Simulation summary

* rhombohedral NaBi2TaO6 (R3, #146), (10-10)-plane biaxial strain: +3%, cell clamped out of plane: DFT (PBEsol) low-frequency dielectric constant 29
* CuPt-ordered Ga0.5Al0.5As (R3m, #160): r2SCAN meta-GGA shear elastic modulus 46 GPa, E-modulus 115 GPa
* orthorhombic Sr2Pd5In4 (Fmmm, #69): r2SCAN meta-GGA average Sr Bader charge 1.42 e, average Pd Bader charge -0.75 e, average In Bader charge 0.23 e
* orthorhombic BaSeBr (Immm, #71), uniaxial strain ε = -4.5% along [010]: DFT-LDA cell volume per atom 33 Å3/atom
* orthorhombic CoFeO(PO4) (Pnma, #62): HSE06 hybrid DFT computed minimum direct band gap 3.22 eV
* tetragonal SrMnAsF (P4/nmm, #129): HSE06 with independent particles HSE06 high-frequency dielectric constant in the independent-particle approximation 6.33, α at 193 nm based on the HSE06 electronic structure 93.15 per μm
* TlCu2F4 (C2/c): r²SCAN+U E_f -1.7 eV per atom
* CoSn2 (I4/mcm): r2SCAN meta-GGA phonon free energy at 50 K 24 meV atom⁻¹, phonon free energy at 100 K 19 meV atom⁻¹, phonon free energy at 200 K -4 meV atom⁻¹, phonon free energy at 298 K -38 meV atom⁻¹, phonon free energy at 600 K -187 meV atom⁻¹, phonon free energy at 1000 K -444 meV atom⁻¹
* cubic WSTe (F-43m, #216): r2SCAN meta-GGA E_f -0.4 eV per atom
* Tm3Au3Sb4 (I-43d): r2SCAN meta-GGA stiffness coefficient c11 147 GPa, stiffness coefficient c12 61.8 GPa, stiffness coefficient c44 43.5 GPa
* monoclinic Ba2SrF8 (C2/m, #12): r2SCAN meta-GGA stiffness coefficient c11 73.4 GPa, stiffness coefficient c12 37.3 GPa, stiffness coefficient c13 32.8 GPa, stiffness coefficient c22 110 GPa, stiffness coefficient c23 56.9 GPa, stiffness coefficient c33 102 GPa
* chalcopyrite CuBSe2, n-type carriers: PBEsol on HSE06 bands + SOC total density-of-states effective mass at 300 K 0.42 m_e, effective DOS at 300 K 0.67 ×10¹⁹ per cm³, modeled Seebeck coefficient at a carrier concentration of 1 × 10¹⁸ cm⁻³ and 300 K -340 μV/K, modeled (S²σ)_max at 300 K 25 μW/(cm K²), electronic part of the relative permittivity (ε_el) 8.40, total dielectric constant (electronic + ionic) 9.3
* trigonal Na14Mn2O9 (P-3, #147), (0001) slab, outermost layer 3 Na, subsurface 3 O, from the bulk band edges: r²SCAN+U surface electron affinity 1.1 eV
* monoclinic Ba2Cu2P2Te2O13 (C2/c, #15), at 300 kelvin: r2SCAN meta-GGA median v_g (heat carriers, highest-κ direction) 1.8 km/s, median phonon lifetime (heat-carrying modes, κ_max direction) 5.0 ps
* monoclinic Li2CrVS4 (C2/m, #12): r2SCAN meta-GGA largest sphere-integrated spin magnetisation 2.68 μB
* trigonal Ba3CaRh2O9 (P-3m1, #164): HSEsol electronic DOS in a window of about ±0.4 eV centered on the Fermi energy 0.162 states/eV per atom, spin polarization P close to the Fermi level -100 %, maximum local spin moment 1.014 μB
* Tm4O4(BO3)Cl (P21/c), B vacancy: r²SCAN with HSE06 band edges ZPL (h⁺ capture at q = -2) 3.35 eV, relaxation energy for hole capture in charge state -2 2.61 eV, average phonon energy for hole capture in charge state -2 14 meV, lower limit of the Huang-Rhys parameter for hole capture at q = -2 191.0, classical activation barrier to radiationless hole capture at a centre of charge -2 0.05 eV
* tetragonal ScHfInGa (P4mm, #99): r2SCAN meta-GGA Sc atomic magnetic moment μ(Sc) 0.36 μB, Hf atomic magnetic moment μ(Hf) 0.04 μB
* Al1.5Ga0.5O3 (R-3c, #167), chemically disordered alloy: HSE06 hybrid DFT computed E_g (with SOC) 6.81 eV, computed minimum direct band gap 6.87 eV, computed band gap bowing parameter 2.66 eV; vs experiment: Ga0.5Al1.5O3 (alloy, R-3c): band gap 7.88 eV (film, XPS energy-loss onset)
* monoclinic CuSn2 (C2/m, #12): r2SCAN meta-GGA electronic DOS in a window of about ±0.2 eV centered on the Fermi energy 0.351 states/eV per atom
* TlH2SCl (Pmma): r²SCAN+rVV10 nearest-neighbour bond length d(H–S) 1.36 angstrom, nearest-neighbour bond length d(H–Cl) 2.38 angstrom, nearest-neighbour bond length d(Tl–Cl) 3.17 angstrom
* zinc silicate phase II, holes: r²SCAN + SOC (remark: The holes are so heavy that they may hop rather than move in bands, which the calculation assumes) maximum PF/τ at 300 K 23 ×10¹⁰ W/(m K² s), maximum PF/τ at 600 K 27 ×10¹⁰ W/(m K² s), maximum PF/τ at 900 K 27 ×10¹⁰ W/(m K² s)
* monoclinic Mg3Zr2TiN6 (C2/m, #12), holes: r²SCAN + SOC (remark: The undoped crystal's own electrons and holes change the coefficient by 10 μV/K or more up to 10¹⁸ per cm³ at 900 K, and the second set's often at heavier doping and lower temperature too. Those values hang on the gap, and on giving electrons and holes the same relaxation time. r2SCAN usually makes a gap too narrow. HSE06 gives these bands a gap of 1.72 eV) thermoelectric power at 300 K and a carrier density of 1e+18 cm⁻³ 537 μV/K, thermoelectric power at 300 K and a carrier density of 1e+19 cm⁻³ 346 μV/K, thermoelectric power at 300 K and a carrier density of 1e+20 cm⁻³ 189 μV/K, thermoelectric power at 300 K and a carrier density of 1e+21 cm⁻³ 78 μV/K
* tetragonal Y2MgZn4Al3 (P-4m2, #115): r2SCAN meta-GGA nearest-neighbour bond length d(Zn–Al) 2.41 angstrom, nearest-neighbour bond length d(Mg–Zn) 2.61 angstrom, nearest-neighbour bond length d(Y–Al) 3.17 angstrom
* Ca0.5Pb0.5Zr0.5Ge0.5O3–LaSc0.5Al0.5O3 heterointerface, pseudomorphic on Ca0.5Pb0.5Zr0.5Ge0.5O3(001): a dielectric-dependent hybrid + SOC (remark: this method failed a lab check: barrier for electrons) band offset CBM(LaAl0.5Sc0.5O3) − CBM(Ca0.5Pb0.5Zr0.5Ge0.5O3) 0.867 eV
* Ge4As2Te7 (R-3m): r²SCAN+rVV10 bulk modulus of elasticity 39 GPa
* triclinic Ge2As2S6ClF (P-1, #2): HSE06+D3 computed band gap E_g 3.3 eV
* 4H-silicon carbide, iron replacing silicon (site 2 of 2), 1 in every 16 substituted: GW (G₀W₀@r²SCAN) computed electronic gap between occupied and empty levels 0.962 eV
* orthorhombic TiICl2 (Amm2, #38): r²SCAN+U+rVV10 energy separation to the next valence band of the same spin 0.00 eV
* tetragonal ScNbFe2 (P4/mmm, #123): r2SCAN meta-GGA largest sphere-integrated spin magnetisation 1.36 μB
* monoclinic TiVSi4 (C2/m, #12), (001) slab, 21.2 Å thick film: DFT-LDA electronic DOS in a window of about ±0.2 eV centered on the Fermi energy 0.432 states/eV per atom
* tetragonal Ba4SrAu2O8 (I4/mmm, #139): r2SCAN meta-GGA average Bader volume per Ba atom 22.4 Å³, average Bader volume per Sr atom 17.3 Å³, average Bader volume per Au atom 17.8 Å³, average Bader volume per O atom 14.1 Å³